Computed values

compound & symmetry & system & theory & remark & net magnetic moment μ [Bohr magnetons per atom] & lab value \\
\hline
VZr$_2$Se$_2$S$_4$ & C2/m, #12 & - & DFT-LDA & - & 0.11 & - \\
LaCo$_2$AlO$_5$ & C2/c, #15 & - & r2SCAN+U & the magnetic order is undecided & 0.00 & - \\
LuMn2 & Cmcm & - & r²SCAN & - & 0.01 & - \\
ordered AlSb$_{0.125}$As$_{0.875}$ & F-43m, #216 & - & r²SCAN & - & 0.00 & - \\
CuAgIrBr$_6$ & R3, #146 & biaxially strained by +1.2% in the (0001) plane & r2SCAN+D3(BJ) & - & 0.11 & - \\
SrHg$_5$ & C2/m, #12 & - & r²SCAN & - & 0.00 & - \\
Co2ZnSi & P4/mmm & - & r²SCAN & - & 0.00 & - \\
Rb2VBr5 & I4mm & -2.4% uniaxial strain along [001] & HSEsol & - & 0.25 & - \\
CeIr2 & Fd-3m & - & GGA-PBE & - & 0.00 & - \\
Al$_3$CrO$_6$ & P-31c, #163 & - & r2SCAN+U & - & 0.00 & - \\
Na$_6$Co(SO$_4$)$_4$·4H$_2$O & P-1, #2 & - & r2SCAN+U & - & 0.08 & - \\
Co5Ge & C2/m & - & r²SCAN & - & 1.40 & - \\
Zn2Sn2SbAs3 & C2 & - & r2SCAN+rVV10 & - & 0.00 & - \\
RaSnSeS$_2$ & Cmcm, #63 & - & HSE06+D3 & - & 0.00 & - \\
Fr$_2$PuO$_2$Br$_4$ & P2$_1$/c, #14 & - & r2SCAN+U & - & 0.22 & - \\
FePd$_8$Cu$_2$ & C2/m, #12 & +2% biaxial strain in (001), no Poisson relaxation & HSE & - & 0.53 & - \\
fct CoPt & - & - & GGA-PBEsol & - & 1.10 & net moment = 1.2 μB/atom \\
La$_8$Cu$_7$O$_{19}$ & C2/c, #15 & - & r2SCAN+U & - & 0.00 & - \\
Ti$_2$FeSb$_2$ & P-6m2, #187 & - & r²SCAN & the magnetic order is undecided & 0.00 & - \\
HfCo$_4$Rh & F-43m, #216 & - & r²SCAN & - & 1.18 & - \\
ZnMnF$_4$ & P2$_1$/c, #14 & - & r2SCAN+U & - & 0.00 & - \\
ZrMo$_2$O$_8$ & P-31c, #163 & - & r2SCAN+rVV10 & - & 0.00 & - \\
Y$_2$Co$_2$In & Cmmm, #65 & - & r²SCAN & - & 0.00 & - \\
C9H15CoNO7P2 & Cc & - & r2SCAN+rVV10 & - & 0.00 & - \\